Computed values

As measured, GeV4S8 (F-43m) has a bulk modulus of 105 GPa (give or take 4, at room temperature, by x-ray diffraction under pressure, on a powder). According to DFT (r2SCAN), cubic GeV4S8 has a band gap pressure coefficient of -17.4 meV/GPa, a calculated volumetric deformation potential of the energy gap of 1.10 eV, a calculated dE_g^dir/d ln V of 1.01 eV, a d ln μ/d ln V of the magnetic moment μ of 1.29 and a bulk modulus B of 63.6 GPa.
According to r²SCAN+D3(BJ)-ATM, LiNbO3-type zinc metastannate has a min. optical phonon freq. at Γ (imag. as negative) of 112.1 1/cm, a ⟨ε_∞⟩ of 4.304 and an orientationally averaged refractive index in the long-wavelength limit of 2.075.
According to DFT-PBEsol, Au1 Cu2 Se4 V1 (P-42m) has an electron band mass of 1.36 m_0.
According to r²SCAN+rVV10, Mo1 Te8 W3 (P-6m2) (remark: without LO-TO splitting) has a highest optical phonon frequency at Γ of 292 1/cm.
At the DFT (r2SCAN) level, NiAlSi (Pnma) shows a Drude plasma frequency of 6.35 eV, a √⟨v_F²⟩ of 8.31 ×10⁵ m/s, a product of resistivity and mean free path of 10.7 ×10⁻¹⁶ Ω m², a plasma frequency along the direction where it is lowest of 5.53 eV, a maximum plasma frequency of 7.12 eV and a product of bulk resistivity and mean free path (ρ_0λ) along the optimal axis of 8.84 ×10⁻¹⁶ Ω m².
According to DFT-PBEsol, MgIn2PbCl6 (R3) has a min. optical phonon freq. at Γ (imag. as negative) of 38.33 1/cm, a ⟨ε_∞⟩ of 4.160, an orientationally averaged refractive index in the long-wavelength limit of 2.040 and a birefringence Δn (n_e − n_o) of -0.045.
At the HSE06 + SOC level, valence-band holes in L21 Ru2TiSi shows a Seebeck coefficient at 600 K and a carrier concentration of 1e+18 cm⁻³ of 495 μV K⁻¹, a Seebeck coefficient at 600 K and a carrier concentration of 1e+19 cm⁻³ of 303 μV K⁻¹ and a Seebeck coefficient at 600 K and a carrier concentration of 1e+20 cm⁻³ of 134 μV K⁻¹.
According to r²SCAN+rVV10, Cu1 La2 Se5 Sn1 (Cmc2_1) has a Drude plasma frequency of 2.02 eV, a √⟨v_F²⟩ of 3.44 ×10⁵ m/s, a product of resistivity and mean free path of 44.8 ×10⁻¹⁶ Ω m², a plasma frequency along the direction where it is lowest of 1.83 eV, a maximum plasma frequency of 2.24 eV and a product of bulk resistivity and mean free path (ρ_0λ) along the optimal axis of 37.3 ×10⁻¹⁶ Ω m².
At the PBEsol+D3 level, Br1 O4 Sb3 (P4/mmm) (remark: doubtful: the gap is so narrow that the bands may be inverted) shows a hole effective mass (harmonic mean over directions) of 2.490 m_0.
At the DFT (r2SCAN) level, Ag1 Mg1 Zr2 (P4mm) shows a bulk modulus B_0 of 78 GPa.
At the HSE06 + SOC level, electrons as charge carriers in Mg4 O5 Zn1 (C2/m) shows a maximum power factor divided by relaxation time at 300 K of 2.4 ×10¹⁰ W/(m K² s), a maximum power factor divided by relaxation time at 600 K of 6.8 ×10¹⁰ W/(m K² s) and a maximum power factor divided by relaxation time at 900 K of 12 ×10¹⁰ W/(m K² s).
According to DFT (r2SCAN), Ge1 Nb4 Ni1 (P4/mcc) has a magnitude of the Ni quadrupole coupling constant of 21.3 MHz, a highest pure quadrupole resonance frequency of nickel of 10.6 MHz, a principal component of the electric field gradient at the germanium site of 11.2 ×10²¹ V/m², an EFG asymmetry parameter η at the Ge site of 0.00, a magnitude of the Ge quadrupole coupling constant of 53.0 MHz and a highest pure quadrupole resonance frequency of germanium of 8.84 MHz.
According to DFT (r2SCAN), Cu2 Ge1 O4 Sr1 (I-42m) has a cell volume per atom of 12.6 Å3/atom.
According to hybrid DFT (HSE06), La2 O5 Te1 (P2_1/c) has a calculated minimum direct band gap of 4.09 eV, a calculated E_g^SOC of 3.98 eV and a calculated direct gap E_g,dir with spin-orbit coupling included of 4.06 eV.
At the DFT (r2SCAN) level, Be8 Li1 Lu1 Pt2 (R3m) shows a calculated bandgap energy of 0.61 eV.
At the DFT-PBEsol level, Cu2HfSSe2 (C2/m) (+2.4% uniaxial strain along [010], other dimensions held) shows a strain energy per atom of 3.951 meV/atom and an axial stress under uniaxial loading (tensile positive) of 2.817 GPa.